Calculated properties

[r2SCAN meta-GGA] Fe₃WSc₂ (space group P6₃/mmc, hexagonal): colour parameter L* = 78, a* (CIELAB colour) = 1, colour coordinate b* = 4, chroma C* = 4
[HSE06+SOC] Sr2GeO4 (space group P21/c), electrons: thermoelectric power (TEP) at 300 K with doping of 1e+18 per cubic centimetre = -374 uV/K, thermoelectric power (TEP) at 300 K with doping of 1e+19 per cubic centimetre = -186 uV/K, thermoelectric power (TEP) at 300 K with doping of 1e+20 per cubic centimetre = -55 uV/K
[r2SCAN+U] CeOF (space group P4/nmm, tetragonal): energy above the hull (EAH) = 0.0 meV per atom, calculated density = 6.19 g/cc
[HSE06+SOC] α-UNa₂O₄, CB electrons (remark: The electrons are so heavy that they may hop rather than move in bands, which the calculation assumes): maximum power factor divided by relaxation time at 300 K = 26 ×10¹⁰ W/(m K² s), maximum power factor divided by relaxation time at 600 K = 26 ×10¹⁰ W/(m K² s), maximum power factor divided by relaxation time at 900 K = 22 ×10¹⁰ W/(m K² s)
[r2SCAN meta-GGA] AuVHf₂C (space group P4/mmm, tetragonal): V–C nearest-neighbor distance = 2.01 angstrom, Hf–C nearest-neighbor distance = 2.23 angstrom, Hf–Au nearest-neighbor distance = 3.00 angstrom
[r2SCAN meta-GGA] hexagonal ZrP (101̄0): electron work function = 4.0 eV
[AM05] InNi₂Nb (space group Fm3̄m, cubic): density of states N(E) averaged over approximately EF ± 0.2 eV = 0.656 states/eV per atom, avg. Fermi velocity vF = 3.124 10⁵ m/s
[r2SCAN meta-GGA] GaTaO4 (space group Pnc2) (remark: signs depend on the cell's orientation): frequency-doubling coefficient d33 = -2.32 pm/V, frequency-doubling coefficient d31 = -0.34 pm/V, frequency-doubling coefficient d32 = -0.07 pm/V
[r2SCAN with HSE06 band edges] GaZn₂PN₄ (space group I4̄, tetragonal), N-on-Zn antisite defect, 2a site (0, 0, 0), in equilibrium with the host's decomposition products (remark: further charges may be stable): ΔHf (EF = E_VBM + Eg/2) = 7.79 eV
[DFT-LDA] Pb2Al2O5 (space group Immm): conduction-band effective mass = 0.74 m0
[r2SCAN+rVV10] MoO₃(100) (Pnma) on CdTe(110) (F4̄3m): work of separation per unit area = 0.173 J m⁻², smallest cross-interface atomic separation = 2.99 angstrom, potential step due to the interface dipole = 0.870 eV
[r2SCAN+rVV10] Rb2CaBrCl3 (space group Immm): conduction-band effective mass = 0.46 m0
[r2SCAN meta-GGA] Nb₄Ge₃ (space group I4̄3d, cubic): E_form = -0.4 eV per atom
[r2SCAN+rVV10] C₁₂H₁₆BrNO₃ (space group P1̄, triclinic): magnitude of the Br quadrupole coupling constant = 534 MHz, frequency of the uppermost Br NQR line = 267 MHz
[r2SCAN meta-GGA] CoTiSc (space group P6̄2m, hexagonal): volume-normalised absorption cross-section of a small spherical particle in water over 400–700 nm = 9.7 μm²/μm³, volume-normalised absorption cross-section of a small spherical particle in water over 700–1350 nm = 4.8 μm²/μm³
[r2SCAN meta-GGA] BiIn₂Ba₆ (space group Immm, orthorhombic): nearest-neighbour spacing d(In–In) = 3.06 angstrom, Ba–In nearest-neighbor distance = 3.50 angstrom, Ba–Bi nearest-neighbor distance = 3.75 angstrom
[r2SCAN+U shifted to the HSE06 gap] MnNaBrCl₂ (space group Cmcm, orthorhombic): refractive index na at 589 nm = 1.82, real part of the refractive index for E ∥ b at 589 nm = 1.81, nc(589 nm) = 1.85
[r2SCAN+U] V₃Fe₃Li₄Sb₂O₁₆ (space group P1, triclinic): energy above the hull (EAH) = 23 meV per atom, calculated density = 4.82 g/cc, spin-orbit-corrected formation energy per atom = -2.089 eV per atom
[r2SCAN meta-GGA] ScHgCsF₆ (space group P312, trigonal): electron mass m* in the basal (ab) plane = 0.87 m0, effective electron mass in the c direction = 1.5 m0
[r2SCAN meta-GGA] BaMgIn2Ga2 (space group P-3m1): free-carrier plasma frequency = 5.52 eV, √⟨v_F²⟩ = 7.89 ×10⁵ m/s, figure of merit ρ0λ = 14.1 ×10⁻¹⁶ Ω m², plasma frequency along the direction where it is lowest = 3.41 eV, Drude plasma energy (maximum over directions) = 6.31 eV, product of resistivity and electron mean free path along the most favourable axis = 11.4 ×10⁻¹⁶ Ω m²
[r2SCAN meta-GGA] AlZnMg (space group Imma, orthorhombic): bare conduction-electron plasma energy Ep = 7.78 eV, minimum principal-axis bare plasma energy ħω_p,min = 7.14 eV, energy of the lowest-lying plasmon = 13.10 eV, Q_LSP (−ε′/ε″) at 633 nm = 1.3, solar absorptivity of the opaque material = 16 %, fraction of daylight transmitted by a 10-nm-thick film = 14 %
[r2SCAN meta-GGA] SrSnAs₂O₈ (space group C2/m, monoclinic): B0 = 62 GPa
[r2SCAN with HSE06 band edges] CuMg2GaS4 (space group I-42m), Li on Mg's site (remark: further charges may be stable): number of unpaired electrons in the 0 charge state = 1, number of unpaired electrons in the -1 charge state = 0.00
[GGA-PBEsol] ScPd (space group Pm-3m): cell volume per atom = 17 Å3/atom [measured: volume = 17.69 Å³/atom (diffraction)]
[r2SCAN meta-GGA] GaNbS2 (space group P-6m2): bare conduction-electron plasma energy Ep = 2.12 eV, energy of the lowest-lying plasmon = 20.35 eV, interband threshold energy Eib = 0.54 eV, solar absorptivity of the opaque material = 58 %, fraction of daylight transmitted by a 10-nm-thick film = 24 %, hyperbolic window width = 0.00 eV
[GGA-PBEsol] Nb3In (space group Cmcm): density of states N(E) averaged over approximately EF ± 0.2 eV = 0.704 states/eV per atom, total energy with respect to the P4/mmm structure = 16.89 meV per atom
[r2SCAN meta-GGA] Er₂EuS₄ (space group Pnma, orthorhombic) (remark: 4f moments left out; the magnetic order is undecided): max. atomic moment = 6.84 Bohr magnetons, μ_0M_s = 0.00 T, energy of the lowest non-ferromagnetic order relative to the ferromagnetic state = -1 meV per magnetic atom
[r2SCAN+SOC] Ba₂S₃ (space group I4₁md, tetragonal): relaxation-time-normalized electrical conductivity of the undoped crystal at 900 K = 0.00032 ×10¹⁸ per Ω m s
[r2SCAN meta-GGA] RhAg₆F₁₂ (space group R3̄, rhombohedral): magnetic moment per atom = 0.2 μ_B/atom
[r2SCAN meta-GGA] In₂Ra₃O₅Br₂ (space group I4/mmm, tetragonal): 5s-projected electron count per In site in the occupied bands = 0.6, barycentre of the filled part of the In 5s band referenced to the valence band edge Ev = -4.86 eV, 5p-projected electron count per In site in the occupied bands = 0.8, barycentre of the filled part of the In 5p band referenced to the valence band edge Ev = -2.82 eV, 2p-projected electron count per O site in the occupied bands = 5.2, barycentre of the filled part of the O 2p band referenced to the valence band edge Ev = -1.40 eV
[r2SCAN+SOC] BeZnS₂ (space group Pna2₁, orthorhombic), mobile holes (h⁺): thermoelectric power (TEP) at 900 K with doping of 1e+18 per cubic centimetre = 720 uV/K, thermoelectric power (TEP) at 900 K with doping of 1e+19 per cubic centimetre = 522 uV/K, thermoelectric power (TEP) at 900 K with doping of 1e+20 per cubic centimetre = 327 uV/K, thermoelectric power (TEP) at 900 K with doping of 1e+21 per cubic centimetre = 152 uV/K
[GGA-PBEsol] beta-Al2TiO5 (space group Cmcm), +1.5% biaxial strain in the (100) plane: εs = 17